## NaInTeSe in Cc, no. 9
hybrid DFT (HSE06) results
theoretical Eg: 2.15 eV

## Li2MgSi in P-43m, Mg vacancy, site 3c at 0 0.5 0.5, in the growth that favours it most
r²SCAN with HSE06 band edges results
energy of defect formation with the Fermi level at the gap centre: -0.37 eV

## CaNi2Ge2 in I4/mmm
DFT (r2SCAN) results
wavelength of the reflectance dip: 550 nm
R at the reflectance dip: 36 %

## Ce2NpZrN4 in P2/m
DFT (r2SCAN) results
theoretical band gap including spin-orbit coupling: 0.00 eV

## LiMnPaO5 in C2/c
r²SCAN+U results
magnetic polarization J: 0.41 T

## HZO in Pc, no. 7, H_i–H_i pair, alloy in an ordered configuration
hybrid DFT (HSE06) results
metastable (2+/+) level relative to the valence band maximum: 5.27 eV
metastable (2+/+) level's depth below the conduction band minimum: 0.32 eV
metastable (+/0) level relative to the valence band maximum: 2.34 eV
metastable (+/0) level's depth below the conduction band minimum: 3.24 eV
metastable (0/−) level relative to the valence band maximum: 5.19 eV
metastable (0/−) level's depth below the conduction band minimum: 0.40 eV

## SrCaAg2 in Amm2, no. 38
DFT (r2SCAN) results
stiffness matrix element C11: 55.2 GPa
stiffness matrix element C12: 27.9 GPa
stiffness matrix element C13: 27.5 GPa
stiffness matrix element C22: 43.8 GPa
stiffness matrix element C23: 23.2 GPa
stiffness matrix element C33: 49.4 GPa

## Zr5Al3 in I4/mcm, no. 140
r²SCAN, quasi-harmonic to first order results
r²SCAN orientation-averaged coefficient of linear thermal expansion at 300 K: 7.7 10⁻⁶/K
r2SCAN average linear TEC in the range 300–1000 K: 8.1 10⁻⁶/K
thermodynamic Gruneisen parameter γth at T = 300 K from the r2SCAN meta-GGA: 1.28
r2SCAN thermal pressure coefficient at 300 K: 2.42 MPa/K

## Cd2SnGeP4 in I-4, no. 82
Boltzmann equation in the hybrid HSE06 results
κC/(κP + κC) at 300 K (phonon BTE, HSE06): 0.00 %
κph anisotropy ratio (max/min, 300 K, HSE06-BTE): 1.06
lowest principal lattice thermal conductivity (LTC) at 300 K from an HSE06 phonon BTE calculation: 14.91 W/m·K
average phonon linewidth-to-frequency ratio at 300 K from the Boltzmann transport equation with HSE06: 0.60 %
average lattice thermal conductivity at 300 K (HSE06): 15.5 W/m·K

## PbSn2HgS4 in P2/m, no. 10
DFT (LDA) results
remark: doubtful: it includes the strain energy of another functional's geometry
ΔHf: -0.43 eV/atom

## Dy2NiRuO6 in P21/c
Meep, on r²SCAN with the gap of HSE06 results
dense-line contrast of the mask: 100 %
mask-induced best-focus difference between two pitches: 15.4 nm

## cubic GaP (100) deposited on α-Bi2Ti4O11 (100)
r²SCAN+rVV10 results
work of separation: 0.39 J/m^2
closest atomic contact across the interface: 1.91 Å
potential step due to the interface dipole: 0.95 eV

## tetragonal BaO2 (001)/orthorhombic SrSnO3 (010) junction
r²SCAN+rVV10 with HSE06 band edges results
valence band offset of BaO2 with respect to SrSnO3: 1.09 eV
conduction band offset of BaO2 with respect to SrSnO3: 1.38 eV

## Y6Si2SeS3 in C2/m, no. 12
DFT (r2SCAN) results
remark: metallic, and in good metals electrons carry most of the heat
B/G: 1.49
vl: 5.79 km/s
vt: 3.44 km/s
Debye sound velocity vD: 3.81 km/s
Debye temperature TD: 399 K
minimum lattice contribution to the thermal conductivity: 0.87 W/m·K

## cubic PbTe (100)/hexagonal LaBr3 (11-20) junction
r²SCAN+rVV10 with HSE06 band edges results
valence band offset of PbTe with respect to LaBr3: 3.11 eV
conduction band offset of PbTe with respect to LaBr3: -0.913 eV

## Pd5AuCu8 in Amm2, no. 38, external pressure of 10 GPa
optB88-vdW results
average DOS within approximately ±0.4 eV of the Fermi level: 0.390 states/eV per atom

## LiCrGeO4 in Imma, no. 74
r²SCAN+U results
energy above the hull (EAH): 0.0 meV/atom
volumetric mass density: 4.68 g/cm^3
measured: LiCrGeO4 (spinel, Fd-3m): density = 4.72 g/cm³ (X-ray density)

## In2SbAs in I-42d, no. 122
GW (G₀W₀@HSE06) results
theoretical minimum vertical gap between the valence and conduction bands: 0.33 eV
quasiparticle weight at the valence band maximum: 0.75
QP weight at the CBM: 0.76
measured: InAs0.50Sb0.50 (alloy, zinc blende, F-43m): band gap = 0.11 eV (film, 5 K, magneto-infrared transmission)

## FeIn2Cl8 in C2/m, no. 12
r²SCAN+U+rVV10 results
electron effective mass at 4° from the normal to the ab plane: 0.63 m_e
effective mass of electrons along the crystallographic b axis: 0.82 m_e
electron effective mass in a direction tilted 4 degrees from the a axis: 0.85 m_e

## Ba4SbS2 in Cmcm, no. 63
r²SCAN+rVV10 results
number of electrons per f.u. not assigned to any atom: 0.18

## PrMgPO in R-3m
DFT-PBEsol results
volumetric mass density: 4.817 g/cm^3
mean NN distance: 2.384 Å
a-axis lattice constant: 4.050 Å
lattice parameter c: 30.90 Å
⟨d⟩ from the Pr site to its 4 NNs: 2.376 Å

## SnPtS2Se2 in P-3m1, no. 164, under biaxial strain of +2% in the (0001) plane, other dimensions fixed
r²SCAN+D3(BJ) results
mean NN distance: 2.562 Å
smallest first-neighbour distance of platinum: 2.522 Å
maximum first-shell bond length around platinum: 2.522 Å

## Ca4LaO(BO3)3 in Cm
DFT-PBE results
bulk elastic modulus: 92 GPa

## LiAgC2 in P-6m2, no. 187
hybrid DFT (HSE06) results
theoretical Eg (direct): 3.416 eV